Simulation summary

r2SCAN+D3(BJ) predicts that Nb1 S1 Se3 W1 [P3m1] ((0001) plane strained biaxially by +0.8%) has a lowest optical phonon at the zone centre (negative if imaginary) of 22.64 cm⁻¹. DFT-r2SCAN predicts that Au1 Mo5 Ta6 [Immm] has a volume of 16.8 Å³ per atom. RPBE predicts that MgAgAs-type ErPdSb has a lattice constant a of 6.622 Å. As measured, it has a = 6.472 Å (single crystal, single-crystal X-ray diffraction). DFT-r2SCAN gives Ba3 Mg1 O9 Pt2 [P-3m1] (remark: metallic, and in good metals electrons carry most of the heat) a bulk over shear modulus of 1.91, a longitudinal sound speed of 5.47 km/s, a transverse sound speed of 3.04 km/s, a mean sound speed of 3.38 km/s, a Debye temperature of 425 K and a minimum lattice thermal conductivity of 1.1 W/(m K). r2SCAN+rVV10 shifted to the HSE06 gap predicts that As2 Ca1 Mg1 Sn1 [Cmc21] has a refractive index at 589 nm (along a) of 4.17, a refractive index at 589 nm (along b) of 4.01 and a refractive index at 589 nm (along c) of 3.85. r2SCAN+rVV10 gives Cl4 Cs2 I2 Ta1 [I4/mmm] an electron effective mass of 2.10 electron masses. DFT-HSE06 gives C6H15ClN2S [P-1] a calculated least direct gap of 4.46 eV and a calculated band gap with spin-orbit coupling of 4.46 eV. Stillinger-Weber (force field) gives Cd4 S6 Se1 Zn3 [R3m] a shear modulus (Hill average) of 37.88 GPa, a Young's modulus (Hill average) of 97.07 GPa, an elastic constant C11 of 130.0 GPa, an elastic constant C12 of 47.67 GPa, an elastic constant C13 of 44.69 GPa and an elastic constant C33 of 131.6 GPa. DFT-r2SCAN gives Hf5 In2 Mo1 [I4/mmm] a mean Bader basin volume (Hf) of 18.3 Å³, a mean Bader basin volume (Mo) of 24.6 Å³ and a mean Bader basin volume (In) of 25.5 Å³. DFT-PBEsol predicts that N1 Sb1 Sr2 Zn1 [P21/m] has a lattice constant a of 7.051 Å, a lattice constant b of 4.164 Å, a lattice constant c of 8.740 Å, a density of 5.132 g/cm³, a mean distance to the nearest neighbour of 2.307 Å and a β of the conventional cell of 108.4 °. DFT-r2SCAN predicts that KCrO3F [P1] has an energy above hull of 0.0 meV/atom, a cohesive energy of 4.48 eV/atom and a density of 2.73 g/cm³. As measured, KCrO3F (tetragonal, I41/a) has a density of 2.66 g/cm³ (single crystal). r2SCAN-L predicts that Mo1 N1 Sc1 Sn1 [P-3m1] has a volume of 16.0 Å³ per atom. a dielectric-dependent hybrid + spin-orbit coupling predicts that the KTaxNb1−xO3 (x = 0.5)/KxNa1−xNbO3 (x = 0.5) heterojunction, coherently strained to (001)-oriented SrTiO3 has a hole barrier from the first layer into the second of -0.117 eV, a calculated first layer's gap of 3.378 eV and a calculated second layer's gap of 3.110 eV. DFT-r2SCAN gives Ge2 Na2 O7 Zr1 [P-1] a highest polar longitudinal frequency of 957 cm-1. DFT-r2SCAN gives the In2 Ni1 Y6(10-10) surface [P-62m] (Y-terminated, with In beneath) a tensile surface stress averaged over directions of 0.3 N/m. DFT-r2SCAN predicts that Ba2 F8 Sn1 [C2/m] has a density of 4.48 g/cm³, an energy above competing phases of 35 meV/atom and a cohesive energy of 4.86 eV/atom. DFT-r2SCAN predicts that Sr2RhIrGa4 [Amm2] has a shear modulus of 30.4 GPa, a Young's modulus of 78.8 GPa, a Poisson ratio of 0.29, a density of 7.28 g/cm³, a hydrostatic bulk modulus of 60.7 GPa and a universal anisotropy index of 1.1. r2SCAN + spin-orbit coupling predicts that electrons in the conduction band of Ba2 O6 Sb1 Tb1 [Fm-3m] has a highest power factor over relaxation time (300 K) of 7.4 ×10¹⁰ W/(m K² s), a highest power factor over relaxation time (600 K) of 25 ×10¹⁰ W/(m K² s) and a highest power factor over relaxation time (900 K) of 48 ×10¹⁰ W/(m K² s). DFT-r2SCAN predicts that Ga1 Mn1 Ta1 [Imma] has an electrons per atom (filled shells, Ga 4p) of 2.6 and a band centre from the Fermi level (filled shells, Ga 4p) of -3.95 eV. r2SCAN+rVV10 with HSE06 band edges gives the MgAg(111)/CaMg2Bi2(0001) interface (remark: this method failed a lab check: a barrier's change between two metals on one substrate) an electron barrier of 0.653 eV. r2SCAN+rVV10 and r2SCAN gives Cd4SeS3 [R3m] a strongest Raman line of 232 cm-1, a strongest Raman line percent of area of 36, a strongest Raman line efficiency of 98 ×10⁻⁹ per cm per sr, a total Raman efficiency of 270 ×10⁻⁹ per cm per sr and a mean electronic permittivity of 5.76. PET-OMat-S (machine-learned potential) predicts that Hf2 Mg1 Pd3 [P4/mmm] has a lowest optical phonon at the zone centre (negative if imaginary) of 52.63 cm⁻¹. DFT-r2SCAN predicts that Ca3Pd7Bi4 [C2/m] has a resistivity times mean free path along worst axis of 34.7 ×10⁻¹⁶ Ω m². DFT-r2SCAN predicts that Ca2 In1 Ni16 [R3m] has a field gradient Vzz (In) of 4.79 ×10²¹ V/m², a field gradient's asymmetry (In) of 0.00, a quadrupole coupling size (In) of 89.4 MHz and a highest NQR line (In) of 14.9 MHz.